Calculated properties

Task: estimate the r2SCAN+rVV10 result for Zr3MoSe2Te6 (No. 10).
Answer: ΔHf -0.89 eV/atom

Task: estimate the SevenNet-0 (machine-learned potential) result for CsTaOBr4 (No. 5).
Answer: ΔHf -1.71 eV/atom

Task: estimate the PBEsol result for Ni2HfSi (No. 51).
Answer: ΔHf -0.64 eV/atom

Q: What does r²SCAN give for thortveitite-type Ca2As2O7?
A: The ΔHf is -2.27 eV/atom.

Task: estimate the PBEsol result for W2In2C (P63/mmc).
Answer: ΔHf 0.13 eV/atom

Q: What does HSE06+D3 give for AsP3S6 (No. 7)?
A: The ΔHf is -0.17 eV/atom.

Task: estimate the r2SCAN+rVV10 result for LiWAs (No. 216).
Answer: ΔHf 0.33 eV/atom

Task: estimate the PBEsol result for RhCuAl2 (No. 123).
Answer: ΔHf -0.65 eV/atom

Task: estimate the r²SCAN result for MgCu4Sb (F-43m).
Answer: ΔHf -0.05 eV/atom

Q: What does r²SCAN give for ScCo3Al2 (No. 164)?
A: The ΔHf is -0.44 eV/atom.

Q: What does RPA@r2SCAN give for YScGa2O4Se2 (No. 107)?
A: The ΔHf is -2.45 eV/atom.

Task: estimate the r²SCAN result for SrCa2(CO3)3 (P31c).
Answer: ΔHf -2.42 eV/atom

Task: estimate the r²SCAN result for Er2AlSi3 (No. 62).
Answer: ΔHf -0.63 eV/atom

Task: estimate the r²SCAN result for TaPt (No. 51).
Answer: ΔHf -0.67 eV/atom

Q: What does r²SCAN give for Y5Ru2Bi (I4/mcm)?
A: The ΔHf is -0.51 eV/atom.

Task: estimate the r²SCAN result for NiGe3P4 (No. 121).
Answer: ΔHf -0.17 eV/atom

Q: What does LDA give for SrPb2Te3 (No. 164)?
A: The ΔHf is -0.82 eV/atom.

Task: estimate the PET-OMat-S (machine-learned potential) result for Al2SSe2 (Cc).
Answer: ΔHf -0.92 eV/atom

Q: What does RPA give for antifluorite Mg2Ge (No. 225) (with r2SCAN cell and atomic positions)?
A: The ΔHf is -0.38 eV/atom.
Experimentally, it has a formation enthalpy of -103 kJ/mol (least negative of the published measurements).

Q: What does B3LYP give for ErPO4 (I41/amd)?
A: The ΔHf is -3.28 eV/atom.
Measurements on it find a formation enthalpy of -1985 kJ/mol (powder, 298 K, oxide-melt drop solution calorimetry).

Task: estimate the r²SCAN result for Pb2Sn2MgTe5 (No. 160).
Answer: ΔHf -0.49 eV/atom

Task: estimate the r²SCAN result for LaTa2Si2 (No. 139).
Answer: ΔHf -0.64 eV/atom

Task: estimate the r²SCAN result for MgPt5As (No. 123).
Answer: ΔHf -0.53 eV/atom

Q: What does HSE06 give for HgFe2O4 (No. 227)?
A: The ΔHf is -1.28 eV/atom.